[r2SCAN meta-GGA] Ir₇Si₄Y₃ [C2/m]: average imaginary part of the interband relative permittivity (800–2500 nm) = 37
[r2SCAN meta-GGA] BGSe [Pc]: refractive index for light polarized along the b axis = 2.490, refractive index n for polarisation along θ = 1° from z, φ = 180° from x = 2.506, refractive index for polarisation parallel to the a-axis = 2.570; vs lab value: refractive index 2.627 (at 587.5 nm, least principal value, 298 K, prism)
[r²SCAN+rVV10 shifted to the HSE06 gap] Bi₂PbS₂Se₂ [R3̄m]: refractive index at 589 nm (E ⊥ c) = 5.11, index of refraction along c at a wavelength of 589 nm = 4.30
[r2SCAN meta-GGA] alpha-calcium metasilicate [C2/c]: electron–LO-phonon coupling constant αe = 2.92, polaron binding energy E_pol (electron) = 174 meV, m*_pol (electron) = 0.89 m₀, mean energy of the longitudinal polar phonons = 57 meV
[HSE06 hybrid DFT] AgCaO₂ [P4/mmm]: mean atomic volume = 13.5 Å^3/atom
[r2SCAN meta-GGA] BaO₃PtSr [C2/m]: square root of the per-axis mean-square displacement (MSD) of Ba at 0 K = 0.035 Å, square root of the per-axis mean-square displacement (MSD) of Sr at 0 K = 0.041 Å, square root of the per-axis mean-square displacement (MSD) of Pt at 0 K = 0.028 Å, square root of the per-axis mean-square displacement (MSD) of O at 0 K = 0.065 Å
[PBEsol, with independent particles] In₂OTi₆ [C2/m], gap: HSE06, wavelength: 248, period: 100, width: 30, height: 150: thin-film refractive index (n) at λ = 248 nm = 1.92, extinction coefficient κ of the film at a wavelength of 248 nm = 2.33
[PBEsol+DMFT] CoGaIrSc [F4̄3m]: largest long-lived d-shell local moment in the paramagnetic state = 0.171 Bohr magnetons, instantaneous d-shell moment (maximum over sites) = 1.432 Bohr magnetons, quasiparticle mass renormalization = 1.378
[r2SCAN meta-GGA] AgPt₂W [P4/mmm]: per-atom electron population of the occupied W(5d) states = 4.9, normalized first moment of the occupied W 5d projected density of states about EF = -3.46 eV, per-atom electron population of the occupied Pt(5d) states = 8.9, normalized first moment of the occupied Pt 5d projected density of states about EF = -3.85 eV, per-atom electron population of the occupied Ag(4d) states = 9.8, normalized first moment of the occupied Ag 4d projected density of states about EF = -4.42 eV
[r2SCAN meta-GGA] Ca5C2Se [Cm]: average net Bader charge per Ca atom = 0.78 e, average net Bader charge per C atom = -0.93 e, average net Bader charge per Se atom = -1.55 e
[r²SCAN+rVV10] ClHSeZr [R3m]: rigidity modulus = 26.7 GPa, elastic modulus (E) = 66.5 GPa, Poisson's ratio (μ) = 0.24, ρ_calc = 4.76 g cm⁻³, bulk modulus (K) = 31.7 GPa, universal elastic anisotropy (AU) = 6.2
[r2SCAN meta-GGA] Bi₃CuZr₂(001) slab [P4̄m2], slab: large: DFT-r2SCAN adsorption energy of atomic hydrogen = -0.46 eV, DFT-r2SCAN adsorption energy of atomic chlorine = -0.94 eV, E_ads(H) − E_ads(Cl) (r2SCAN) = 0.48 eV
[r²SCAN+rVV10 with HSE06 band edges] Mg₂STe [P3m1], Sᵢ, defect formation energy minimized over growth conditions (remark: further charges may be stable): defect formation energy with EF halfway between the VBM and CBM = 2.26 eV
[r2SCAN meta-GGA] Rh₄Si₄Sr₃ [I4̄3m]: average net Bader charge per Sr atom = 1.36 e, average net Bader charge per Rh atom = -1.12 e, average net Bader charge per Si atom = 0.10 e
[r2SCAN meta-GGA] titanium arsenide [P6₃/mmc], +1.5% strain applied along the [112̄0] axis: strain averaged over the two transverse directions = -0.406 %
[r²SCAN+rVV10] BrI₃Pu [Imma]: band center ε_4p − E_VBM of occupied Br states = -2.76 eV
[DFT (PBEsol)] MgScSn2 [P4/mmm]: enthalpy of formation = -0.46 eV/atom
[r²SCAN+U] monoclinic cupric oxide: mean atomic volume = 10.7 Å^3/atom; vs lab value: volume 10.13 Å³/atom (diffraction)
[r2SCAN meta-GGA] La2ZnTi2O8 [P-4m2]: 11 component of the elastic stiffness tensor in Voigt notation = 271 GPa, 12 component of the elastic stiffness tensor in Voigt notation = 97.0 GPa, 13 component of the elastic stiffness tensor in Voigt notation = 126 GPa, 33 component of the elastic stiffness tensor in Voigt notation = 159 GPa, 44 component of the elastic stiffness tensor in Voigt notation = 57.4 GPa, 66 component of the elastic stiffness tensor in Voigt notation = 82.5 GPa
[rVV10] O₆Sr₃Y₂ [I4/mmm]: directionally averaged hole effective mass (harmonic mean) = 1.410 m₀
[DFT (PBEsol)] InOY₂Zr [P4/mmm]: electrical resistivity at 300 K = 47.6 μΩ cm
[r²SCAN+U+rVV10] Br₆FeRbY [C2]: largest sphere-integrated spin magnetic moment = 3.66 Bohr magnetons
[r²SCAN shifted to the HSE06 gap] Ag₇PSe₆ argyrodite: refractive index in the long-wavelength limit = 2.87, ion-clamped dielectric constant = 8.21, real part of the complex refractive index at 589 nm = 3.24, threshold energy for direct absorption of 1 per micrometer = 1.40 eV, calculated optical absorption onset relative to Eg = 0.04 eV, threshold energy for direct absorption of 10 per micrometer = 2.38 eV
[rev-vdW-DF2] As₄GeS₇ [P3̄m1]: mean atomic volume = 20.3 Å^3/atom